Calculations on TlSbO3 (P-31c, trigonal) with r2SCAN+rVV10 (remark: without LO-TO splitting) yield an ω_max(Γ) of 663 cm-1.
With r2SCAN+D3(BJ), we obtain for SrSnO3 (Imma) (+2.25% shear strain between [010] and [100]) (remark: without LO-TO splitting) an ω_max(Γ) of 774 cm-1.
Calculations on Pd2Cl5F3 (Cm, monoclinic) with MACE-MPA-0 (machine-learned potential) (remark: without LO-TO splitting) yield an ω_max(Γ) of 545 cm-1.
With DFT-PBEsol, we obtain for GaAl4PAs4 (Cm, monoclinic) (remark: without LO-TO splitting) an ω_max(Γ) of 413 cm-1.
With DFT (r2SCAN), we obtain for BaWO4 (barium tungsten oxide) (P2_1/m, monoclinic) (remark: has imaginary modes; without LO-TO splitting) an ω_max(Γ) of 904 cm-1. In experiments on BaWO4 (scheelite, I41/a), the highest zone-centre phonon is 926 cm⁻¹ (single crystal, 300 K, Raman scattering).
With DFT (r2SCAN), we obtain for tetragonal lithamide (remark: without LO-TO splitting) an ω_max(Γ) of 3508 cm-1. As measured, it has a highest zone-centre phonon of 3324 cm⁻¹ (tetragonal lithium amide, powder, Raman microscopy).
Calculations on Ag2InBS4 (I-4) with PET-OMat-S (machine-learned potential) (remark: without LO-TO splitting) yield an ω_max(Γ) of 585 cm-1.
With r2SCAN+rVV10, we obtain for C4H14Cl2NO8Sm (P2_1, monoclinic) (remark: without LO-TO splitting) an ω_max(Γ) of 3596 cm-1.
With DFT (r2SCAN), we obtain for Ca2(CO3)F2 (Pbcn) (remark: without LO-TO splitting) an ω_max(Γ) of 1534 cm-1.
Calculations on Ga2NAs (P3m1, trigonal) ((11-20)-plane biaxial strain: +1.5%, cell clamped out of plane) with DFT-PBEsol (remark: without LO-TO splitting) yield an ω_max(Γ) of 585 cm-1.
Calculations on Nb3Co3GeSi2 (P-6, hexagonal) with PET-OMat-S (machine-learned potential) (remark: without LO-TO splitting) yield an ω_max(Γ) of 408 cm-1.
With PET-OMat-S (machine-learned potential), we obtain for InGeP (R3m, rhombohedral) (remark: without LO-TO splitting) an ω_max(Γ) of 291 cm-1.